DFT results

When monoclinic (H3O)Cl·H2O (space group P21/c) is calculated with r2SCAN+rVV10, the occupation n_2p per O atom is 5.0, the occupied O 2p band center relative to the valence band maximum is -4.82 eV, the occupation n_1s per H atom is 0.4, the occupied H 1s band center relative to the valence band maximum is -7.43 eV, the occupation n_3p per Cl atom is 5.6 and the occupied Cl 3p band center relative to the valence band maximum is -0.64 eV. We ran r2SCAN+U on LiZn2V3O8 (space group C2/c) and found that its electron mass 4° off the [10−1] direction is 2.4 mₑ, its m_e*[010] is 4.3 mₑ and its electron mass 4° off the [101] direction is 4.4 mₑ. When a film of Hf2Ga on GaP(100) is calculated with r2SCAN with HSE06 band edges (remark: this method failed its lab check), the barrier height Φ_Bn is 0.95 eV and the barrier height Φ_Bp is 1.28 eV. We ran r2SCAN+rVV10 on monoclinic C12H10O2 (space group P21/c) and found that its volume per atom is 9.7 Å^3/atom. Experiment gives C12H10O2 (P21/c) a volume of 10.25 Å³/atom (150 K, diffraction). We ran r2SCAN + SOC on monoclinic Fe6NiGe (space group C2/m) and found that its MAE density is 0.56 MJ/m³, its magnetic anisotropy ΔE is 0.047 meV per magnetic atom, its anisotropy field is 0.67 T, its hardness parameter κ is 0.40, its upper limit of the energy product is 761 kJ/m³ and its spin magnetization is 2.10 T. We ran r2SCAN+rVV10 on orthorhombic SrInBi (space group Pnma) and found that its ε_2 at 0.5 eV excluding the intraband (Drude) term is 20, its ε_2 at 0.75 eV excluding the intraband (Drude) term is 7.8, its ε_2 at 1 eV excluding the intraband (Drude) term is 6.4, its ε_2 at 1.25 eV excluding the intraband (Drude) term is 9.8, its ε_2 at 1.5 eV excluding the intraband (Drude) term is 15 and its ε_2 at 2 eV excluding the intraband (Drude) term is 17. When Cd2SbI (space group I-42d) is calculated with DFT-LDA (remark: doubtful), the m_h* (harmonic average over directions) is 0.553 mₑ. When S-site O in tetragonal In2S2Te (space group I41md) (substitution level 1/12) is calculated with HSE12, the calculated widest gap in the density of states around E_F is 2.665 eV and the calculated ε(lowest unoccupied) − ε(highest occupied) is 2.665 eV.